DFT results

We ran r2SCAN+U on the iron palladium fluoride FePd2F8 (C2/m) (remark: has imaginary modes; without LO-TO splitting) and found that its ω_max(Γ) is 589 cm^-1.

When 2H-tungsten ditelluride (-1% uniaxial strain parallel to [0001]) is calculated with rev-vdW-DF2 (remark: without LO-TO splitting), the ω_max(Γ) is 240 cm^-1.

When Sr2MgAlIn2 intermetallic (Cm) is calculated with HSE06 (remark: without LO-TO splitting), the ω_max(Γ) is 237 cm^-1.

We ran PBEsol on ordered Na0.5Li0.5BeP (P-3m1) (remark: without LO-TO splitting) and found that its ω_max(Γ) is 676 cm^-1.

When wolframite-type magnesium molybdate is calculated with r2SCANh (remark: without LO-TO splitting), the ω_max(Γ) is 924 cm^-1.

We ran PET-MAD-S 1.6 (machine-learned potential) on the cesium lithium scandium bromide CsLi2ScBr6 (R-3) (remark: without LO-TO splitting) and found that its ω_max(Γ) is 311 cm^-1.

We ran r2SCAN+rVV10 on tin selenide (SnSe) (P21/m) (remark: without LO-TO splitting) and found that its ω_max(Γ) is 165 cm^-1.

We ran r2SCAN on ammonium dihydrogen arsenate (NH6AsO4) (I-42d) (remark: has imaginary modes; without LO-TO splitting) and found that its ω_max(Γ) is 3286 cm^-1.

When hexagonal molybdenum phosphide (under biaxial strain of -1% in the (11-20) plane) is calculated with r2SCAN (remark: without LO-TO splitting), the ω_max(Γ) is 419 cm^-1. In experiments on unstrained MoP (P-6m2), the highest zone-centre phonon is 409 cm⁻¹ (single crystal, Raman at room temperature).

We ran r2SCAN+D3(BJ) on 3R-tungsten disulfide (R3m) (-1.2% uniaxial strain parallel to [1-100]) (remark: without LO-TO splitting) and found that its ω_max(Γ) is 441 cm^-1. Experimentally, WS2 (P63/mmc) has a highest zone-centre phonon of 438 cm⁻¹ (at 300 K, by infrared reflectance, on a pressed pellet).

We ran SevenNet-0 (machine-learned potential) on CdGeSe2 (P4/mmm) (remark: without LO-TO splitting) and found that its ω_max(Γ) is 133 cm^-1.

When α-quartz-type GaAsO4 (P3121) is calculated with r2SCAN (remark: without LO-TO splitting), the ω_max(Γ) is 958 cm^-1.

We ran r2SCAN on palmierite-type barium phosphate (remark: without LO-TO splitting) and found that its ω_max(Γ) is 1044 cm^-1. Experimentally, it has a highest zone-centre phonon of 1043 cm⁻¹ (powder, Raman).

When the potassium cadmium tin sulfide K2CdSnS4 (I-42m) is calculated with r2SCAN (remark: without LO-TO splitting), the ω_max(Γ) is 355 cm^-1.

We ran PBEsol on Fe7Co (R-3m) (remark: without LO-TO splitting) and found that its ω_max(Γ) is 303 cm^-1.

When the yttrium cobalt antimonide Y2Co5Sb2 (P4/mmm) is calculated with PBEsol (remark: without LO-TO splitting), the ω_max(Γ) is 274 cm^-1.